Calculated properties

formula & symmetry & case & functional & remark & result & observed \\
\hline
BaO & No. 216 & - & PBEsol & - & one-third of the trace of the high-frequency dielectric tensor 3.884; long-wavelength refractive index n$_∞$ averaged over polarisation directions 1.971; birefringence n$_∥$ − n$_⊥$ relative to the optic axis 0.000 & BaO (Fm-3m): electronic permittivity 3.9 (square of refractive index), refractive index 1.98 (at 589.3 nm, 293 K) \\
In$_2$O$_7$Ti$_2$ & No. 12 & - & PBEsol & - & one-third of the trace of the high-frequency dielectric tensor 4.577; long-wavelength refractive index n$_∞$ averaged over polarisation directions 2.139 & - \\
KO$_2$RbZn & No. 107 & - & r²SCAN & - & one-third of the trace of the high-frequency dielectric tensor 2.766; long-wavelength refractive index n$_∞$ averaged over polarisation directions 1.663; birefringence n$_∥$ − n$_⊥$ relative to the optic axis 0.111 & - \\
GeO2 & Pa-3 & - & r2SCAN+D3(BJ)-ATM & - & one-third of the trace of the high-frequency dielectric tensor 4.830; long-wavelength refractive index n$_∞$ averaged over polarisation directions 2.198; birefringence n$_∥$ − n$_⊥$ relative to the optic axis 0.000 & GeO2 (P42/mnm): electronic permittivity 4.4 (along c); GeO2 (amorphous): refractive index 1.607 (at 589 nm); GeO2 (hexagonal, P3121): size of the birefringence 0.04 \\
AlBGaP$_3$ & No. 156 & - & PBEsol & doubtful & one-third of the trace of the high-frequency dielectric tensor 9.978; lattice thermal conductivity (κ$_{xx}$ + κ$_{yy}$ + κ$_{zz}$)/3 at 300 K 27.65 W/(m·K); phonon thermal conductivity perpendicular to the c-axis at 300 K 30.32 W/(m·K); κ$_{ph}$ ∥ c at 300 K 22.32 W/(m·K); isotopically pure lattice thermal conductivity κ$_{pure}$ at 300 K, averaged over x, y and z 28.45 W/(m·K); long-wavelength refractive index n$_∞$ averaged over polarisation directions 3.159 & - \\
SSc$_2$Se$_3$Tl$_2$ & No. 156 & - & PBEsol & doubtful & one-third of the trace of the high-frequency dielectric tensor 10.39; long-wavelength refractive index n$_∞$ averaged over polarisation directions 3.224 & - \\
Ca4ClF7 & Pm & - & r²SCAN & - & one-third of the trace of the high-frequency dielectric tensor 2.295; long-wavelength refractive index n$_∞$ averaged over polarisation directions 1.515 & - \\
Al$_2$GaInSb$_4$ & No. 8 & - & r²SCAN & doubtful & one-third of the trace of the high-frequency dielectric tensor 12.43; long-wavelength refractive index n$_∞$ averaged over polarisation directions 3.525 & - \\
In$_2$N$_6$Sc$_3$Y & No. 156 & - & PBEsol & doubtful & one-third of the trace of the high-frequency dielectric tensor 10.71; long-wavelength refractive index n$_∞$ averaged over polarisation directions 3.273 & - \\
MgZn2Sn3O6 & Fmm2 & - & r²SCAN & - & one-third of the trace of the high-frequency dielectric tensor 4.455; long-wavelength refractive index n$_∞$ averaged over polarisation directions 2.111 & - \\
Ba$_3$In$_2$O$_6$ & No. 139 & - & r2SCAN+D3(BJ) & - & one-third of the trace of the high-frequency dielectric tensor 4.236; long-wavelength refractive index n$_∞$ averaged over polarisation directions 2.058 & - \\
CaYAgTe3 & Cmcm & - & PBEsol & doubtful & one-third of the trace of the high-frequency dielectric tensor 10.66; long-wavelength refractive index n$_∞$ averaged over polarisation directions 3.265 & - \\
Lu2Sn2O7 & C2/m & - & PBEsol & - & one-third of the trace of the high-frequency dielectric tensor 3.811; long-wavelength refractive index n$_∞$ averaged over polarisation directions 1.952 & - \\
anosovite-type N$_5$Ta$_3$ & - & - & r²SCAN & - & one-third of the trace of the high-frequency dielectric tensor 9.419; long-wavelength refractive index n$_∞$ averaged over polarisation directions 3.069 & - \\
Ga$_2$InP$_3$ & No. 36 & +2.4% biaxial strain parallel to (100), zero out-of-plane strain & r²SCAN & doubtful & one-third of the trace of the high-frequency dielectric tensor 9.674; long-wavelength refractive index n$_∞$ averaged over polarisation directions 3.110 & - \\
As$_2$BrCa$_4$I & No. 166 & with the lattice vectors of Sr$_4$As$_2$BrI & PBEsol & - & one-third of the trace of the high-frequency dielectric tensor 5.872; long-wavelength refractive index n$_∞$ averaged over polarisation directions 2.423; birefringence n$_∥$ − n$_⊥$ relative to the optic axis -0.182 & - \\
BiClInLaS$_4$ & No. 8 & - & r²SCAN & - & one-third of the trace of the high-frequency dielectric tensor 7.617; long-wavelength refractive index n$_∞$ averaged over polarisation directions 2.760 & - \\
Ag$_2$GeS$_4$Si & No. 42 & - & PBEsol & doubtful & one-third of the trace of the high-frequency dielectric tensor 8.873; long-wavelength refractive index n$_∞$ averaged over polarisation directions 2.979 & - \\
GeHfO$_8$Zr$_2$ & No. 121 & - & r²SCAN & - & one-third of the trace of the high-frequency dielectric tensor 4.693; long-wavelength refractive index n$_∞$ averaged over polarisation directions 2.166; birefringence n$_∥$ − n$_⊥$ relative to the optic axis -0.092 & - \\
LaLi$_2$ScTe$_4$ & No. 10 & with the lattice vectors of Li$_2$LaYTe$_4$ & r2SCAN+D3(BJ) & doubtful & one-third of the trace of the high-frequency dielectric tensor 7.722; long-wavelength refractive index n$_∞$ averaged over polarisation directions 2.779 & - \\
BiO$_6$ScSr$_2$ & No. 148 & - & N12 & - & one-third of the trace of the high-frequency dielectric tensor 4.735; long-wavelength refractive index n$_∞$ averaged over polarisation directions 2.176; birefringence n$_∥$ − n$_⊥$ relative to the optic axis -0.019 & - \\
La$_4$O$_4$STe & No. 65 & - & PBEsol & - & one-third of the trace of the high-frequency dielectric tensor 6.387; lattice thermal conductivity (κ$_{xx}$ + κ$_{yy}$ + κ$_{zz}$)/3 at 300 K 2.793 W/(m·K); isotopically pure lattice thermal conductivity κ$_{pure}$ at 300 K, averaged over x, y and z 2.802 W/(m·K); long-wavelength refractive index n$_∞$ averaged over polarisation directions 2.527 & - \\